Computed values

Be1 Hg1 S4 Zn2 (space group R3m) by r²SCAN+rVV10+SOC → computed smallest direct gap 1.434 eV
ScAuS2 (space group R-3m) by DFT (PBEsol) → lowest optical phonon at the zone centre (negative if imaginary) 72.31 cm⁻¹
Au3 Ca2 Sr1 (space group P4/mmm), (101) slab, d$_{slab}$ = 13.8 Å by r2SCAN meta-GGA → computed band gap 0.00 eV
B1 Cl1 Dy4 O7 (space group P2$_1$/c) by r2SCAN meta-GGA → distance to the next valence band 0.00 eV
Hf2 Rh1 (space group I4/mmm) by r2SCAN meta-GGA → mean interband ε2 from 800 to 2500 nm 30
Cd1 Li4 Pd1 (space group Cmcm) by r2SCAN meta-GGA → states at the Fermi level per eV per atom of its element (Pd 4d) 0.15, states at the Fermi level per eV per atom of its element (Cd 4d) 0.008
ordered PbSe$_{0.5}$S$_{0.5}$ (space group P4/mmm), (001) biaxial strain, ε = +0.75% by DFT-LDA → energy relative to the unstrained cell 1.473 meV/atom, mean in-plane stress, positive in tension 1.204 GPa
Ti4SnBiN2 (space group P-6m2), (11-20) surface, 8.0 Å film by AM05 (remark: doubtful: it includes the strain energy of another functional's geometry) → surface energy 1.55 J/m²
β-pyrochlore RbOs$_2$O$_6$ by r²SCAN0 → computed band gap 0.00 eV [experimental value: band gap 0 eV (a metal, no gap)]
ordered Mg$_{0.25}$Cd$_{0.75}$O (space group Pmmm) by HSE06 hybrid DFT → computed smallest direct gap 1.434 eV
NbNi2Rh6 (space group C2/m) by r2SCAN meta-GGA → magnetisation 0.19 T, spin polarisation at Fermi level -11 %
La3 Ni2 O8 Sr1 (space group Amm2) by r²SCAN+U (remark: has imaginary modes) → most imaginary phonon frequency -24 cm-1, highest phonon frequency 695 cm-1, highest longitudinal phonon frequency at gamma 689 cm-1
Ge1 Sc2 Te1 (space group R3m) by r2SCAN meta-GGA → states at Fermi level with spin-orbit coupling 0.17 per eV per atom
Ag5 Se6 Sn1 (space group C2/m) by r2SCAN meta-GGA → energy of formation -0.18 eV per atom
Rh2 Si1 Y1 (space group P6$_3$/mmc) by r2SCAN meta-GGA → permittivity at 633 nm (ε1) -3.7, permittivity at 633 nm (ε2) 21
Co1 Cr1 Ir1 Pd1 Pt1 Zn3 (space group P4mm) by r2SCAN meta-GGA → volume 13.6 Å³ per atom
Sc2PBi (space group P63/mmc), at 1.5 GPa by HISS (remark: without LO-TO splitting) → top optical phonon 309 cm⁻¹
Rh1 Ta5 (space group P4/mmm) by DFT (PBEsol) (remark: without LO-TO splitting) → top optical phonon 187 cm⁻¹
Li4HfRuO6 (space group C2) by HSE06 hybrid DFT → computed band gap 1.76 eV
C1 Hf2 N4 (space group P$\bar{3}$m1) by HSE06 hybrid DFT → computed band gap 3.54 eV
KInS (space group Cmcm), (001) surface, 12.0 Å film by r2SCAN meta-GGA → surface electron affinity 2.72 eV
La2 O2 Zn1 (space group I4/mmm) by r2SCAN meta-GGA → volume 21.9 Å³ per atom
Ge1 Pt6 Re1 (space group Fm$\bar{3}$m) by r2SCAN meta-GGA → energy of formation -0.05 eV per atom
delafossite CuAlO$_2$ (space group R$\bar{3}$m) by r2SCAN meta-GGA → energy above hull 0.0 meV/atom, cohesive energy 5.58 eV/atom, density 5.14 g/cm³ [experimental value: density 5.06 g/cm³ (delafossite)]
Al4 Cu1 Rh2 (space group P4/mmm) by PBEsol+SOC (remark: doubtful: it includes the strain energy of another functional's geometry) → energy of formation -0.65 eV per atom
KFeCr2O8 (space group P-3) by r²SCAN+U → computed band gap 2.29 eV
Ge3 Pr2 Zn6 (space group P$\bar{6}$2m) by r2SCAN meta-GGA (remark: without LO-TO splitting) → top optical phonon 248 cm⁻¹
Ge2 Ta1 (space group P6$_2$22), (11$\bar{2}$1) slab by r2SCAN meta-GGA → adsorption energy of whole H2 in r2SCAN -0.56 eV
Ag3 F1 I2 (space group Cmcm) by r²SCAN+rVV10 shifted to the HSE06 gap → refractive index at 589 nm (along a) 2.30, refractive index at 589 nm (along b) 2.39, refractive index at 589 nm (along c) 2.31
Bi1 F5 Mg1 (space group C2/c) by r2SCAN meta-GGA → electron Frohlich coupling 6.96, hole Frohlich coupling 11.4, mean longitudinal polar phonon 49 meV
Cd1 Cu2 Se2 Si1 Te2 (space group Fmm2), (100) biaxial strain, ε = -2.25% by r2SCAN meta-GGA → energy relative to the unstrained cell 8.457 meV/atom, mean in-plane stress, positive in tension -2.362 GPa
Sr2PdSn2O8 (space group C2/m) by r2SCAN meta-GGA → static permittivity 9.6